Crystal & Space group & System & Theory & Remark & Volume [Å³/atom] & experiment \\
\hline
Mo2Ru3Ir2Rh & Amm2 & - & r2SCAN+SOC & - & 14 & - \\
Ba₃CrO₆ & No. 36 & - & r²SCAN & - & 20 & - \\
CaIrO₃F & No. 29 & - & r²SCAN & - & 12 & - \\
TiIrBi & No. 216 & - & vdW-DF3-opt2 & - & 21 & - \\
MgNiCo₃O₈ & No. 166 & - & r2SCAN+U & - & 10 & - \\
perovskite KCoF₃ & No. 221 & - & PBE+U & - & 14 & volume = 13.49 Å³/atom (diffraction) \\
Tl₃VO₄ & No. 44 & - & r2SCAN+rVV10 & - & 19 & - \\
AgInGa5 & P4/mmm & -1.2% biaxial strain in the (110) plane & PBEsol & - & 20 & - \\
TaTe₂ & No. 15 & - & r2SCAN+D4 & - & 29 & TaTe2 (C2/m): volume = 26.32 Å³/atom (diffraction) \\
CuBiTe & No. 31 & - & SevenNet-0 (machine-learned potential) & doubtful: it relaxed to a cell whose proportions differ from the given one's by over 8% & 26 & - \\
HfMn2Si2 & I4/mmm & - & r²SCAN & - & 14 & - \\
CsRb₃TeHI & No. 44 & - & PBEsol & - & 41 & - \\
In5GaBi & P4/mmm & - & r²SCAN & - & 27 & - \\
La₂Cu₃ZnAl₄ & No. 115 & - & r²SCAN & - & 19 & - \\
YRu₂Cd₃ & No. 191 & at a pressure of 20 GPa & r2SCAN+D3(BJ) & - & 17 & - \\
BiSb3P4O4 & P1 & - & rVV10 & - & 23 & - \\